First-principles data

crystal & space group & system & observed & theory & remark & result \\
\hline
50TiO2·36ZrO2·14SiO2 glass & - & - & - & r2SCAN+rVV10 & a learned potential made the glass; this method failed its lab check; its conductivities tend to be low & Allen-Feldman thermal conductivity (100 K) 0.473 W/(m K); Allen-Feldman thermal conductivity (150 K) 0.686 W/(m K); Allen-Feldman thermal conductivity (200 K) 0.842 W/(m K); Allen-Feldman thermal conductivity (250 K) 0.955 W/(m K); Allen-Feldman thermal conductivity (400 K) 1.14 W/(m K); Allen-Feldman thermal conductivity (500 K) 1.20 W/(m K) \\
diamond (110) covered by Gd3Si5 & - & - & - & r2SCAN with HSE06 band edges & this method failed its lab check; 4f levels left out & electron barrier 4.26 eV; hole barrier 1.04 eV \\
FeTi3Te6 & R-3 & - & - & DFT (r2SCAN) & - & site moments (Fe) 3.28 μB; site moments (Te) 0.09 μB \\
wurtz-stannite Cu2CdSiS4 & - & +1.5% biaxial strain in the (010) plane, other dimensions held & unstrained Cu2CdSiS4 (Pmn21): band gap = 2.52 eV (powder, UV/Vis/NIR diffuse reflectance) & hybrid DFT (HSE06) & - & computed smallest direct gap 2.231 eV; energy relative to the unstrained cell 4.402 meV/atom; mean in-plane stress, positive in tension 2.472 GPa \\